Task: estimate the r2SCAN result for Li3Zn2SbO6 [C2/m].
Answer: rms displacement at 298 K (Li, a) 0.171 Å, rms displacement at 298 K (Li, b) 0.147 Å, rms displacement at 298 K (Li, c) 0.141 Å, rms displacement at 298 K (Zn, a) 0.070 Å, rms displacement at 298 K (Zn, b) 0.069 Å and rms displacement at 298 K (Zn, c) 0.100 Å

Q: What does MVS give for a neutral Ir-site vacancy in V6IrGe (vanadium iridium germanide) [Pm-3] (supercell size: 32 atoms)?
A: The density of states within about 0.4 eV of the Fermi level is 1.036 states/eV per atom.

Task: estimate the r2SCAN result for Sr2IrGa3 [P63/mmc].
Answer: field gradient Vzz (Sr) 5.24 ×10²¹ V/m², field gradient's asymmetry (Sr) 0.00, quadrupole coupling size (Sr) 38.7 MHz, highest NQR line (Sr) 6.45 MHz, field gradient Vzz (Ga) -9.70 ×10²¹ V/m² and field gradient's asymmetry (Ga) 0.25

Q: What does r2SCAN give for WRu2 [P63/mmc]?
A: The density of states within about 0.2 eV of the Fermi level is 0.886 states/eV per atom, the Drude plasma energy (mean over directions) is 6.686 eV, the Drude plasma energy (in the basal plane) is 6.906 eV, the Drude plasma energy (along c) is 6.221 eV, the resistivity times mean free path, ρλ (mean over directions) is 6.082 10⁻¹⁶ Ω m² and the resistivity times mean free path, ρλ (in the basal plane) is 5.779 10⁻¹⁶ Ω m².

Q: What does r2SCAN give for URuSn intermetallic [P-62m]?
A: The mean Bader charge (U) is 1.33 e, the mean Bader charge (Ru) is -1.21 e and the mean Bader charge (Sn) is -0.13 e.

Q: What does r²SCAN+rVV10 give for CsMg4AsP2 [P4/mmm]?
A: The energy above hull is 18 meV/atom, the cohesive energy is 3.09 eV/atom and the density is 2.99 g/cm³.

Q: What does r2SCAN give for RuNiAu5Al [Pmm2]?
A: The reflectance at 589 nm is 60.96 %, the refractive index at 589 nm is 3.086, the extinction coefficient at 589 nm is 3.863 and the extinction coefficient at 193 nm is 1.764.

Q: What does r²SCAN+rVV10 with HSE06 band edges give for substitutional C on the As site in Sr3Si2As4 [C2/c] (at (0.25, 0.2, 0.28), Wyckoff 8f, defect E_form minimized over allowed chemical potentials) (remark: further charges may be stable)?
A: The formation energy with Fermi level at valence band top (charge 0) is 3.27 eV and the formation energy with Fermi level at valence band top (charge -1) is 3.70 eV.

Task: estimate the SevenNet-0 (machine-learned potential) result for Ag2ZnI4 (silver tetraiodozincate) [I-4].
Answer: shear modulus (Hill average) 5.50 GPa, Young's modulus (Hill average) 14.24 GPa, elastic constant C11 17.21 GPa, elastic constant C12 11.04 GPa, elastic constant C13 8.60 GPa and elastic constant C33 14.47 GPa

Task: estimate the r2SCAN result for Ca2IrO4 [P-62m] (remark: the magnetic order is undecided).
Answer: largest atomic moment 0.45 μB, magnetisation 0.05 T, size of the spin polarisation at Fermi level 41 % and lead of parallel spins over the best other order -4 meV per magnetic atom

Q: What does r2SCAN give for Ca3Cu2Zn2As4 (calcium copper zinc arsenide) [P-3m1]?
A: The electron mass (in the ab plane) is 0.13 m_e and the electron mass (along c) is 5.8 m_e.

Q: What does r2SCAN give for ScSe (scandium monoselenide) [P-6m2]?
A: The mean Bader basin volume (Sc) is 13.0 Å³ and the mean Bader basin volume (Se) is 28.5 Å³.

Q: What does PBEsol give for Be3ZnS2Se2 [R3m]?
A: The lowest optical phonon at the zone centre (negative if imaginary) is 58.88 cm⁻¹, the mean electronic relative permittivity is 6.026, the long-wavelength refractive index (mean over directions) is 2.455 and the birefringence (extraordinary less ordinary index) is 0.018.

As measured, Ti3Bi (phase not stated) has a band gap of 0 eV (a metal, no gap).
Task: estimate the r2SCAN result for Ti3Bi [P21/m].
Answer: computed band gap 0.0 eV

Q: What does r²SCAN+rVV10 give for AgSn2SbSe4 [P2/m]?
A: The bulk modulus is 62 GPa.

Task: estimate the r²SCAN+rVV10 result for amorphous ITO (Sn:In = 72:28) (remark: a learned potential made the glass; this method failed its lab check; its conductivities tend to be low).
Answer: Allen-Feldman thermal conductivity at 300 K 0.813 W/(m K) and thermal diffusivity at 300 K 0.330 mm²/s

Q: What does r²SCAN+rVV10 give for C11H17NO [C2]?
A: The electrons per atom (filled shells, N 2p) is 3.3 and the band centre from the valence band top (filled shells, N 2p) is -3.84 eV.

Q: What does HSE03 give for BeZnGeSiAs4 [I-4]?
A: The lowest optical phonon at the zone centre (negative if imaginary) is 98.05 cm⁻¹.

Q: What does r²SCAN+rVV10 give for ZrSe2S [P2_1/m] (at a temperature of 600 K)?
A: The cubic forces at classical thermal displacements percent of harmonic is 25, the four phonon percent of heat carrying phonons scattering is 32 and the tunnelling percent of conductivity is 14.

As measured, SiAs (C2/m) has a band gap of 1.45 eV (powder, diffuse reflectance).
Task: estimate the HSE06 result for monoclinic silicon arsenide.
Answer: computed least direct gap 1.64 eV

Q: What does r²SCAN+SOC give for p-type transport in Sr6YSc(BO3)6 [R-3] (remark: The holes are so heavy that they may hop rather than move in bands, which the calculation assumes)?
A: The Seebeck coefficient at 300 K (doping 1e+18 per cm³) is 775 μV/K, the Seebeck coefficient at 300 K (doping 1e+19 per cm³) is 577 μV/K, the Seebeck coefficient at 300 K (doping 1e+20 per cm³) is 378 μV/K and the Seebeck coefficient at 300 K (doping 1e+21 per cm³) is 176 μV/K.

Q: What does r2SCAN give for Sc2Pt3Si2 (scandium platinum silicide) [Pbam]?
A: The interband ε2 (3 eV) is 14 and the interband ε2 (5 eV) is 11.

Q: What does r2SCAN give for Ti8Sb (titanium antimonide) [I4/mmm]?
A: The plasma frequency is 2.52 eV, the rms Fermi velocity is 1.98 ×10⁵ m/s, the resistivity times mean free path is 16.5 ×10⁻¹⁶ Ω m², the lowest plasma frequency is 2.47 eV, the highest plasma frequency is 2.55 eV and the resistivity times mean free path along best axis is 16.5 ×10⁻¹⁶ Ω m².

Q: What does PBEsol+DMFT give for VNi2Al3 intermetallic [P4/mmm]?
A: The largest lasting moment of a d shell in the paramagnet is 0.279 μB and the largest instantaneous moment of a d shell is 1.879 μB.

Task: estimate the r²SCAN+D3(BJ)-ATM result for substitutional Se on the P site in CeRu2P2 (cerium ruthenium phosphide) [I4/mmm] (substitution level 1/10).
Answer: substitution energy 1.5 eV

Q: What does r2SCAN give for Sr2Pd6Sb3 (strontium palladium antimonide) [P-62m]?
A: The quadrupole coupling size (Sb) is 55.3 MHz and the highest NQR line (Sb) is 16.3 MHz.

Task: estimate the r2SCAN result for Rb2CaI3Cl [Immm].
Answer: energy of formation -2.1 eV per atom

Q: What does r2SCAN give for Bi4O3(BO3)2 [P21/c] (on the r2SCAN+D4 structure)?
A: The electronic permittivity is 5.04.

Q: What does r2SCAN give for Mn4InC2As [P-6m2]?
A: The log moment slope with log volume is 1.42 and the hydrostatic bulk modulus is 140 GPa.

Q: What does r2SCAN give for Tl6PuO12 (thallium plutonium oxide) [R-3]?
A: The sizes of spin moments (with spin-orbit coupling, Pu) is 1.18 μB and the net spin moment (with spin-orbit coupling) is 1.18 μB per formula unit.

Task: estimate the r²SCAN+rVV10 result for Sb3AsTe6 [P2_1/m].
Answer: net moment 0.0 μB per atom

Task: estimate the HSE06 result for the (101) surface of Cu2ScO4 [I41/a] (ending in O over ScO, from the bulk band edges).
Answer: surface electron affinity 4.8 eV